Sr3BiMnO6 [P21/c]
functional: r2SCAN+U
energy of formation: -2.5 eV/atom

Ga3Ni2La2 [C2/m, No. 12]
functional: DFT-r2SCAN
resistivity times mean free path along worst axis: 21.3 ×10⁻¹⁶ Ω m²

lutetium titanate (Lu2Ti2O7) [C2/m, No. 12], V_{O}⁰ (3-fold site), vs. pure elements, 33 atoms/cell
functional: SevenNet-l3i5+D3(BJ) (machine-learned potential)
defect formation energy: 6.5 eV

GaAl2Te3 [C2/m], electrons
functional: HSE06 with spin–orbit coupling
Seebeck coefficient at 300 K (doping 1e+18 per cm³): -526 μV/K
Seebeck coefficient at 300 K (doping 1e+19 per cm³): -329 μV/K
Seebeck coefficient at 300 K (doping 1e+20 per cm³): -150 μV/K
Seebeck coefficient at 300 K (doping 1e+21 per cm³): -53 μV/K

Zn3CoNb2 [P63/mmc, No. 194]
functional: r2SCAN with spin–orbit coupling
orbital moments (spins along c, Co): 0.081 μB
orbital moments (spins along a, Nb): -0.002 μB
orbital moments (spins along a, Co): 0.075 μB

Sm3RbF10 (1 1 1) surface [Fm-3m, No. 225], top layer 3 F, then 3 F and RbSm3, from the bulk band edges
functional: DFT-r2SCAN
remark: 4f levels left out
surface electron affinity: 1.2 eV

Ag8GeS6 [Pna21, No. 33], Al_{Ge}
functional: DFT-HSE06
transition level above valence band (0/-1): 0.06 eV
transition level below conduction band (0/-1): 1.48 eV

RhIrLaO6 [P312, No. 149]
functional: SOGGA
remark: not the ground state
volume: 13 Å³/atom

half-Heusler SnIrMn
functional: DFT-r2SCAN
spin moment of Mn: 3.90 μB

Cu3PdLi3 [P63/m, No. 176]
functional: the RPA on formation and cohesion (on r2SCAN's orbitals)
formation energy by the RPA: -0.14 eV per atom
cohesive energy by the RPA: 2.66 eV per atom

Os2TcSb6 [Pnnm, No. 58]
functional: DFT-r2SCAN
energy of formation: -0.1 eV/atom

B19 WIr [Pmma], +1.5% biaxial strain in the (100) plane
functional: SCAN
volume: 15 Å³/atom
expt.: unstrained WIr (Pmma): volume 14.78 Å³/atom (diffraction)